Computed values

formula	symmetry	case	theory	remark	result	observed
2H-SiC	P63mc	at 10 GPa	GFN1-xTB (tight binding)	-	volume 10.8 Å^3/atom	SiC (P63mc) at ambient pressure: volume 10.34 Å³/atom (diffraction)
CsRbBr₂	R3̄m	-	r²SCAN	-	volumetric mass density 3.48 g/cm^3; formation energy with respect to competing phases 6 meV per atom; cohesive energy 3.02 eV per atom	-
Hf2ZrO6	P42/nmc	-	r²SCAN	-	formation enthalpy -3.74 eV per atom	-
NaSrN	P4/nmm	-	r²SCAN	without LO-TO splitting	maximum zone-center phonon frequency (no LO-TO splitting) 374 cm-1	-
Sc₄Zr₃As₃	P6₃mc	-	GGA-PBE	-	formation enthalpy -0.85 eV per atom	-
CuCo₂InTe₄	I4̄2m	-	r²SCAN+rVV10	-	volumetric mass density 6.06 g/cm^3; formation energy with respect to competing phases 85 meV per atom; cohesive energy 3.50 eV per atom	-
ZnHgSSe	Pmm2	Se-site Cl (Cl_Se), 25% Cl doping, +3% biaxial strain in the (001) plane ({001} in the parent tetragonal cell)	GGA-PBEsol	-	unit cell dimension a 4.137 Å; unit-cell parameter b 4.195 Å; length of lattice vector c 5.713 Å; avg. dopant–NN distance (4 neighbors) 2.745 Å; volumetric strain based on volume per atom 2.456 %	-
Ti₃B₄	Immm	-	r²SCAN	-	formation enthalpy -0.99 eV per atom	-